Simulation summary

| Compound | Space group | Case | Method | Atomic volume [A^3/atom] | experiment |
|---|---|---|---|---|---|
| Ge<sub>2</sub>NiRuSr | I-4m2, tetragonal | +1.5% biaxial strain in the (001) plane | r2SCAN meta-GGA | 19 | - |
| O<sub>6</sub>PtRh<sub>2</sub>Zn | Cmmm, orthorhombic | - | r2SCAN meta-GGA | 11 | - |
| Ni<sub>6</sub>Pd<sub>6</sub>Y | Immm, orthorhombic | - | r2SCAN meta-GGA | 14 | - |
| Ba2Sr6RhIn | Fm-3m, cubic | - | r2SCAN meta-GGA | 51 | - |
| SrCa5Te6 | C2/m | - | PET-MAD-S 1.6 (machine-learned potential) | 33 | - |
| thiourea (CH<sub>4</sub>N<sub>2</sub>S) phase VI | - | at 4 GPa | r2SCAN+D3(BJ) | 9 | - |
| IrTa | Cmcm, orthorhombic | - | MACE-MPA-0 (machine-learned potential) | 16 | IrTa (Pmma): volume 15.47 Å³/atom (diffraction) |
| As<sub>2</sub>OZr<sub>6</sub> | C2/m, monoclinic | - | DFT (PBEsol) | 18 | - |
| AlFe<sub>3</sub>Zr<sub>2</sub> | P6<sub>3</sub>/mmc, hexagonal | - | r2SCAN meta-GGA | 15 | - |
| TeSeO4 | Cc | - | r2SCAN+rVV10 | 15 | TeSeO4 (P1): volume 15.14 Å³/atom (diffraction) |
| BeSe<sub>2</sub> | Pnnm, orthorhombic | at 4 GPa | r2SCAN-L | 17 | - |
| AlPbSb | P-3m1, trigonal | - | DFT (PBEsol) | 33 | - |